Calculated properties

With PBEsol+DMFT at 600 K, we obtain for CdRhO3 in R-3 (double counting: following, kelvin: 600) a percentage of magnetic-ion-derived states at the poorer edge of the DMFT gap E<sub>g</sub>, reported as 0 if E<sub>g</sub> is zero or set by a wide band of 0.0 % and an electronic heat capacity coefficient by DMFT of 12.5 mJ/(mol K²).
With PBEsol+DMFT at 600 K with a fixed double counting, we obtain for Ni<sub>3</sub>Ga in P6<sub>3</sub>/mmc, hexagonal (double counting: fixed, kelvin: 600) a percentage of magnetic-ion-derived states at the poorer edge of the DMFT gap E<sub>g</sub>, reported as 0 if E<sub>g</sub> is zero or set by a wide band of 0.0 % and an electronic heat capacity coefficient by DMFT of 24.4 mJ/(mol K²). When Ni3Ga (Cu3Au type, Pm-3m) is measured, the Sommerfeld coefficient is 24 mJ/(mol K²).
Calculations on NiRhO<sub>4</sub> in P2/m, monoclinic (double counting: following, kelvin: 600) with PBEsol+DMFT at 600 K yield a percentage of magnetic-ion-derived states at the poorer edge of the DMFT gap E<sub>g</sub>, reported as 0 if E<sub>g</sub> is zero or set by a wide band of 0.0 % and an electronic heat capacity coefficient by DMFT of 21.0 mJ/(mol K²).
Calculations on KNi<sub>2</sub>S<sub>2</sub> in I4/mmm, tetragonal with PBEsol+DMFT at 600 K with a fixed double counting yield a percentage of magnetic-ion-derived states at the poorer edge of the DMFT gap E<sub>g</sub>, reported as 0 if E<sub>g</sub> is zero or set by a wide band of 0.0 % and an electronic heat capacity coefficient by DMFT of 25.5 mJ/(mol K²). When it is measured, the Sommerfeld coefficient is 68 mJ/(mol K²) (from 1.8 to 20 K, from the heat capacity, on a polycrystal).
With PBEsol+DMFT at 600 K with a fixed double counting, we obtain for NiV<sub>2</sub>S<sub>4</sub> in Fd-3m, cubic (double counting: fixed, kelvin: 600) a percentage of magnetic-ion-derived states at the poorer edge of the DMFT gap E<sub>g</sub>, reported as 0 if E<sub>g</sub> is zero or set by a wide band of 0.0 % and an electronic heat capacity coefficient by DMFT of 32.9 mJ/(mol K²).
With PBEsol+DMFT at 600 K, we obtain for KRuO3 in Pm-3m (double counting: following, kelvin: 600) a percentage of magnetic-ion-derived states at the poorer edge of the DMFT gap E<sub>g</sub>, reported as 0 if E<sub>g</sub> is zero or set by a wide band of 0.0 % and an electronic heat capacity coefficient by DMFT of 15.0 mJ/(mol K²).
With PBEsol+DMFT at 600 K with a fixed double counting, we obtain for LaNi4Ga in Cmmm (double counting: fixed, kelvin: 600) a percentage of magnetic-ion-derived states at the poorer edge of the DMFT gap E<sub>g</sub>, reported as 0 if E<sub>g</sub> is zero or set by a wide band of 0.0 % and an electronic heat capacity coefficient by DMFT of 6.0 mJ/(mol K²).
Calculations on TlMoO3 in Fd-3m (double counting: following, kelvin: 600) with PBEsol+DMFT at 600 K yield a percentage of magnetic-ion-derived states at the poorer edge of the DMFT gap E<sub>g</sub>, reported as 0 if E<sub>g</sub> is zero or set by a wide band of 0.0 % and an electronic heat capacity coefficient by DMFT of 33.5 mJ/(mol K²).
With PBEsol+DMFT at 600 K, we obtain for CaCu3Ir4O12 in Im-3 (double counting: following, kelvin: 600) a percentage of magnetic-ion-derived states at the poorer edge of the DMFT gap E<sub>g</sub>, reported as 0 if E<sub>g</sub> is zero or set by a wide band of 0.0 % and an electronic heat capacity coefficient by DMFT of 46 mJ/(mol K²).
With PBEsol+DMFT at 600 K with a fixed double counting, we obtain for NaCo4S5 in R-3m (double counting: fixed, kelvin: 600) a percentage of magnetic-ion-derived states at the poorer edge of the DMFT gap E<sub>g</sub>, reported as 0 if E<sub>g</sub> is zero or set by a wide band of 0.0 % and an electronic heat capacity coefficient by DMFT of 59 mJ/(mol K²).
Calculations on A15 Ti<sub>3</sub>Sb (double counting: fixed, kelvin: 600) with PBEsol+DMFT at 600 K with a fixed double counting yield a percentage of magnetic-ion-derived states at the poorer edge of the DMFT gap E<sub>g</sub>, reported as 0 if E<sub>g</sub> is zero or set by a wide band of 0.0 % and an electronic heat capacity coefficient by DMFT of 23.2 mJ/(mol K²).
With PBEsol+DMFT at 600 K, we obtain for CaCu<sub>3</sub>V<sub>4</sub>O<sub>12</sub> in Im-3, cubic (double counting: following, kelvin: 600) a percentage of magnetic-ion-derived states at the poorer edge of the DMFT gap E<sub>g</sub>, reported as 0 if E<sub>g</sub> is zero or set by a wide band of 0.0 % and an electronic heat capacity coefficient by DMFT of 118 mJ/(mol K²).
With PBEsol+DMFT at 600 K, we obtain for SrLaTi2O6 in I-42m a percentage of magnetic-ion-derived states at the poorer edge of the DMFT gap E<sub>g</sub>, reported as 0 if E<sub>g</sub> is zero or set by a wide band of 0.0 % and an electronic heat capacity coefficient by DMFT of 12 mJ/(mol K²).
Calculations on VO<sub>2</sub> in Pbcn, orthorhombic (double counting: following, kelvin: 600) with PBEsol+DMFT at 600 K yield a percentage of magnetic-ion-derived states at the poorer edge of the DMFT gap E<sub>g</sub>, reported as 0 if E<sub>g</sub> is zero or set by a wide band of 0.0 % and an electronic heat capacity coefficient by DMFT of 21.9 mJ/(mol K²).
Calculations on CoPtO4 in Fdd2 (double counting: following, kelvin: 600) with PBEsol+DMFT at 600 K yield a percentage of magnetic-ion-derived states at the poorer edge of the DMFT gap E<sub>g</sub>, reported as 0 if E<sub>g</sub> is zero or set by a wide band of 0.0 % and an electronic heat capacity coefficient by DMFT of 12.6 mJ/(mol K²).
With PBEsol+DMFT at 600 K, we obtain for LaPd2O4 in I41/a (double counting: following, kelvin: 600) a percentage of magnetic-ion-derived states at the poorer edge of the DMFT gap E<sub>g</sub>, reported as 0 if E<sub>g</sub> is zero or set by a wide band of 0.0 % and an electronic heat capacity coefficient by DMFT of 3.50 mJ/(mol K²).